First-principles data

Compound	Space group	Case	experiment	Functional	Remark	Result
triclinic C7H4FeN3O2S2	P-1	-	-	HSE06 hybrid DFT	-	computed least direct gap 3.29 eV
trigonal GaAlPAs	P3m1	+1.5% biaxial strain in the (0001) plane	-	BEEF-vdW	-	hole mass (harmonic mean over directions) 0.173 m_e; energy relative to the unstrained cell 4.997 meV/atom; mean in-plane stress, positive in tension 2.417 GPa
monoclinic Sr2LaSbO6	P21/c	at 300 K	-	r2SCAN meta-GGA	-	lattice thermal conductivity within one 100 nm grain (a) 1.8 W/(m K); lattice thermal conductivity within one 100 nm grain (b) 1.8 W/(m K); lattice thermal conductivity within one 100 nm grain (c) 1.7 W/(m K)
Hf2IrZn	P21/m	-	-	r2SCAN meta-GGA	-	reflectance (450 nm) 42 %; reflectance (550 nm) 52 %; reflectance (633 nm) 52 %; reflectance (650 nm) 52 %
tetragonal Ba2AuGa7 intermetallic	P4mm	-	-	r2SCAN meta-GGA	-	mean Bader basin volume (Ba) 25.9 Å³; mean Bader basin volume (Au) 27.3 Å³; mean Bader basin volume (Ga) 20.8 Å³
rhombohedral yttrium gallium oxide Y3GaO6	R-3	-	Y3GaO6 (Cmc21): band gap = 5.49 eV (powder, UV-visible absorption)	HSE06 hybrid DFT	-	computed least direct gap 6.09 eV
monoclinic BaPbHgO2Br2	Cm	Li replacing Hg (Li_Hg), 1 in 4	-	DD-RSH-CAM	-	computed widest gap near the Fermi level 2.804 eV; computed gap between filled and empty levels 1.361 eV; net spin moment of the cell 1 μB; largest spin moment on one atom 0.682 μB
a-Ga8Ge26Te66 (at.%)	-	-	-	r2SCAN+rVV10	a learned potential made the glass	harmonic heat capacity (100 K) 0.180 J/(g K); harmonic heat capacity (150 K) 0.204 J/(g K); harmonic heat capacity (200 K) 0.214 J/(g K); harmonic heat capacity (250 K) 0.219 J/(g K); harmonic heat capacity (300 K) 0.222 J/(g K); harmonic heat capacity (400 K) 0.225 J/(g K)
K2CePaS4	P2/m	-	-	HSE06 hybrid DFT	-	computed band gap 0.00 eV
cubic ZrPdZnIn intermetallic	F-43m	-	-	r2SCAN meta-GGA	-	formation energy -0.51 eV per atom
hexagonal scandium selenide ScSe	P63/mmc	-	-	r2SCAN meta-GGA	-	absorption of a small sphere in water (400 to 700 nm) 27 μm²/μm³; absorption of a small sphere in water (700 to 1350 nm) 11 μm²/μm³
cubic cesium sodium plutonium fluoride Cs2NaPuF6	Fm-3m	-	-	r2SCAN+U	-	nearest neighbours (Pu–F) 2.29 Å; nearest neighbours (Na–F) 2.31 Å; nearest neighbours (Cs–F) 3.25 Å